monoclinic yttrium bismuth selenide (Y6Bi5Se) in C2/m / r²SCAN+rVV10 / field gradient Vzz (Se): 0.35 ×10²¹ V/m² / field gradient's asymmetry (Se): 0.48
amorphous Al0.9Ba0.1O1.45/GaSb / r²SCAN with hybrid band edges (remark: a learned potential made the glass; this method failed its lab check) / electron barrier: 2.373 eV / hole barrier: 4.291 eV
hexagonal zirconium aluminum antimonide (Zr5AlSb3) in P63/mcm, (10-11) face, terminated by a half-occupied layer of Al, with Zr beneath / r²SCAN / surface energy: 1.53 J/m²
trigonal strontium cadmium arsenide (SrCd2As2) in P-3m1, (10-11) face, Cd-terminated, with As beneath, from the bulk band edges / r²SCAN+rVV10 / surface electron affinity: 3.24 eV
Hf2Ge in I4/mcm / PET-OMAD-S (machine-learned potential) / volume: 18.8 Å³ per atom
orthorhombic Er5Ni2In4 intermetallic in Pbam / r²SCAN / nearest neighbours (Er–Ni): 2.70 Å / nearest neighbours (Ni–In): 2.81 Å / nearest neighbours (Er–In): 3.11 Å
orthorhombic yttrium tin sulfide (Y2SnS5) in Imm2 / HSE06 / calculated band gap: 2.44 eV
Heusler MnRu2Ge / r²SCAN+SOC / magnetic anisotropy constant: 3.24 MJ/m³ / magnetic anisotropy energy: 1.1 meV per magnetic atom
orthorhombic C3H10CdCl2O2S in Pna21 / r²SCAN+rVV10 / energy of formation: -0.55 eV per atom
Cu3Au4Ga2 in C2/m / r²SCAN / mean interband ε2 from 800 to 2500 nm: 27
TiNbPd4 in Pmmm / r²SCAN / bulk modulus: 192 GPa
monoclinic sodium thallium copper chloride (NaTlCuCl6) in C2 / r²SCAN+U+rVV10 / energy of formation: -1.08 eV per atom
trigonal yttrium scandium aluminum oxide (YScAl2O6) in P-3m1 / r²SCAN / density: 4.28 g/cm³ / cohesive energy: 6.75 eV/atom
monoclinic rubidium silver iridium fluoride (RbAgIrF6) in C2 / r²SCAN / volume: 19.3 Å³ per atom
FeAsSe in P2/m / r²SCAN / calculated band gap: 0.00 eV [expt.: FeAsSe (P21/c): band gap = 0.6 eV (Arrhenius slope of resistivity)]
Ru6GaAl5 in Immm / r²SCAN / bulk modulus: 223 GPa
SrClBr in P4/nmm / PBEsol+D3(BJ) / calculated widest gap near the Fermi level: 4.094 eV / calculated gap between filled and empty levels: 4.094 eV
monoclinic potassium nickel titanium selenide (K2NiTiSe4) in C2/c / r²SCAN+rVV10 / quadrupole coupling size (Ti): 10.9 MHz / highest NQR line (Ti): 2.21 MHz
monoclinic CaH2P2O7 (calcium acid pyrophosphate) in C2/c / r²SCAN / energy above hull: 0.0 meV/atom / cohesive energy: 5.11 eV/atom / density: 2.50 g/cm³
56SnO2-29.7ZnO-10.3Al2O3-4In2O3 glass (mol%) / r²SCAN+rVV10 (remark: a learned potential made the glass; this method failed its lab check; its conductivities tend to be low) / Allen-Feldman thermal conductivity (100 K): 0.422 W/(m K) / Allen-Feldman thermal conductivity (150 K): 0.572 W/(m K) / Allen-Feldman thermal conductivity (200 K): 0.678 W/(m K) / Allen-Feldman thermal conductivity (250 K): 0.753 W/(m K) / Allen-Feldman thermal conductivity (400 K): 0.873 W/(m K) / Allen-Feldman thermal conductivity (500 K): 0.909 W/(m K)
trigonal Mo2TiSe4S2 in P3m1, hole-type charge carriers / r²SCAN+SOC (remark: The undoped crystal's own electrons and holes change the coefficient by 10 μV/K or more up to 10²⁰ per cm³ at 300 K, up to 10²⁰ at 600 K and up to 10²¹ at 900 K, and the second set's often at heavier doping and lower temperature too. Those values, of which some even have their sign reversed, hang on the overlap, and on giving electrons and holes the same relaxation time. r2SCAN can close a real gap. HSE06 gives these bands a gap of 0.05 eV) / Seebeck coefficient at 600 K (doping 1e+19 per cm³): 5 μV/K / Seebeck coefficient at 600 K (doping 1e+20 per cm³): 18 μV/K / Seebeck coefficient at 600 K (doping 1e+21 per cm³): 84 μV/K
monoclinic Rb2OHBr in P21/m, n-type carriers / HSE06+SOC / Seebeck coefficient at 300 K (doping 1e+18 per cm³): -374 μV/K / Seebeck coefficient at 300 K (doping 1e+19 per cm³): -187 μV/K / Seebeck coefficient at 300 K (doping 1e+20 per cm³): -56 μV/K
CsNiO2 in C2/m / r²SCAN (remark: the magnetic order is undecided) / net moment: 0.00 μB per atom
L12 Pt3Mg / PBEsol+SOC / resistivity rise at 300 K: 0.35 % per K / resistivity at 77 K: 3.5 μΩ cm / resistivity of 8nm wire along best of three axes at 300 K: 28 μΩ cm / current weighted mean free path at 300 K: 4.8 nm / Drude lifetime at 300 K: 8.5 fs / electronic thermal conductivity by Wiedemann Franz at 300 K: 39 W/(m K)
rhombohedral ZrSeHBr in R3m / rev-vdW-DF2 (remark: without LO-TO splitting) / top optical phonon: 1206 cm⁻¹
orthorhombic uranium tungsten oxide (UWO5) in P2221 / r²SCAN+U / effective density of valence states at 300 K: 2.2e+20 per cm³ / distance to the next valence band of its spin: 0.17 eV / distance to the valence top of the other spin: 0.26 eV
CaBiCr2O6 in Pmn21 / r²SCAN+U / field gradient Vzz (Ca): -2.34 ×10²¹ V/m² / field gradient's asymmetry (Ca): 0.12 / quadrupole coupling size (Ca): 2.31 MHz / highest NQR line (Ca): 0.494 MHz / field gradient Vzz (Bi): -14.1 ×10²¹ V/m² / field gradient's asymmetry (Bi): 0.20
La3AuGeS7 in P63 / HSE06 / electronic permittivity: 6.56 / refractive index: 2.56 / birefringence: 0.022 / reflectance below the gap: 0.192 / electronic polarisability: 43.5 Å³ per formula unit
tetragonal La6CoIrIn2 intermetallic in I4/mmm / r²SCAN / volume: 32.3 Å³ per atom
RuNbO4 in I41md, (100) surface, ending in O over O and Ru2Nb2O4 / r²SCAN / work function: 5.87 eV
monoclinic SnSiS3 in P21/c, at 300 K / r²SCAN+rVV10 / frequency below which heat is carried (50%): 29 cm-1 / frequency below which heat is carried (90%): 389 cm-1
monoclinic rubidium plutonium bromide (Rb3Pu2Br8) in C2/m / r²SCAN+U / energy of formation: -1.94 eV per atom